r2SCAN meta-GGA predicts that tetragonal TiPd$_{14}$In (space group P4/mmm) has a formation energy relative to the convex hull of 31 meV per atom, an E$_{coh}$ per atom of 4.33 eV/atom, a density of states at the Fermi energy of 0.85 per eV per atom, a Sommerfeld parameter γ from the bare DOS at E$_{F}$ of 32.2 mJ/(mol K²) and a ρ$_{calc}$ of 11.32 g/cm³.
r2SCAN meta-GGA predicts that C54 RuAl$_{2}$ has a lowest zone-centre optic mode frequency (negative when imaginary) of 133.9 cm^-1, an α$_{V}$/3 (300 K) of 7.655 ppm/K, a Grüneisen γ(300 K) of 1.649, a heat capacity at constant pressure (300 K) of 64.68 J/(mol K) and a third-law entropy at 298.15 K of 64.14 J/(mol K). Experiment gives it a heat capacity of 62.01 J/(mol K) (orthorhombic TiSi2 type, ceramic, 300 K, laser flash).
r2SCAN meta-GGA gives tetragonal Hf$_{3}$Ni$_{4}$Sb$_{2}$As$_{2}$ (space group I-42m) a phonon entropy at 50 K of 30 J/(mol K), a phonon entropy at 100 K of 112 J/(mol K), a phonon entropy at 200 K of 258 J/(mol K), a phonon entropy at 298 K of 359 J/(mol K), a phonon entropy at 600 K of 544 J/(mol K) and a phonon entropy at 1000 K of 683 J/(mol K).
r2SCAN meta-GGA predicts that Nb$_{2}$AlC MAX phase has a phonon entropy at 50 K of 3.2 J/(mol K), a phonon entropy at 100 K of 18.0 J/(mol K), a phonon entropy at 200 K of 54.0 J/(mol K), a phonon entropy at 298 K of 83.6 J/(mol K), a phonon entropy at 600 K of 145.2 J/(mol K) and a phonon entropy at 1000 K of 194.4 J/(mol K).